DFT-HSE06 predicts that Cs<sub>2</sub>GeBr<sub>6</sub> (Fm-3m) has a volume of 36.9 Å³/atom.

DFT-r2SCAN predicts that TaNbS (P4/nmm) has a volume of 17.3 Å³/atom.

DFT-r2SCAN predicts that InAl<sub>2</sub>N<sub>3</sub> (I-4m2) has a volume of 12.0 Å³/atom.

Experiment gives Li2O (Fm-3m) at ambient pressure a volume of 8.22 Å³/atom (diffraction). DFT-PBE predicts that Li2O (Fm-3m) (at 2.5 GPa) has a volume of 8.2 Å³/atom.

DFT-PBE gives Zr2FeCo3 (P63/mmc) a volume of 14.0 Å³/atom.

HSEsol gives Mg<sub>3</sub>CdS<sub>4</sub> (Pm) a volume of 22.9 Å³/atom.

Experimentally, unstrained AlN (P63mc) has a volume of 10.43 Å³/atom (diffraction). DFT-PBEsol gives 2H-AlN (+2% uniaxial strain parallel to [11-20]) a volume of 10.6 Å³/atom.

Experiment gives unstrained SnO2 (P42/mnm) a volume of 11.92 Å³/atom (diffraction). rigid-ion Morse (force field) predicts that rutile SnO<sub>2</sub> (biaxially strained by -1.5% in the (001) plane) has a volume of 11.7 Å³/atom.